AgCuInGaTe4(110) slab [No. 82], outermost layer Te, subsurface AgGa, from the bulk band edges | r2SCAN+rVV10 | surface ionization energy: 4.94 eV
YAgW2O8 [C2/m], (110) surface, ending in O over O and YAgO2, from the bulk band edges | r²SCAN | surface ionization energy: 6.60 eV
zirconium titanium selenide (Zr2TiSe6), isolated sheet | HISS | ionization energy: 6.34 eV
strontium selenogallate(011) slab [No. 66], outermost layer 2 Se, subsurface Ga, from the bulk band edges | r2SCAN+rVV10 | surface ionization energy: 6.24 eV
Gd2Mo3O12 [P-421m], (101) surface, ending in O over O and O, from the bulk band edges | r²SCAN | surface ionization energy: 7.67 eV
epsilon-ferric oxide(010) slab, outermost layer O, subsurface half a layer of O and Fe, from the bulk band edges | r2SCAN+U | surface ionization energy: 7.11 eV; vs lab value: Fe2O3 (hematite (alpha, corundum type), R-3c): surface ionisation energy 6.6 eV (film, photoelectron spectroscopy)
ordered Hg0.5Cd0.5Se(11-3) slab [No. 8], outermost layer HgCdSe2, subsurface HgCdSe2, from the bulk band edges | HSE | surface ionization energy: 5.98 eV
MgSc2O4 [Fd-3m], (100) surface, ending in half a plane of Mg over Sc2O4, from the bulk band edges | r²SCAN | surface ionization energy: 6.17 eV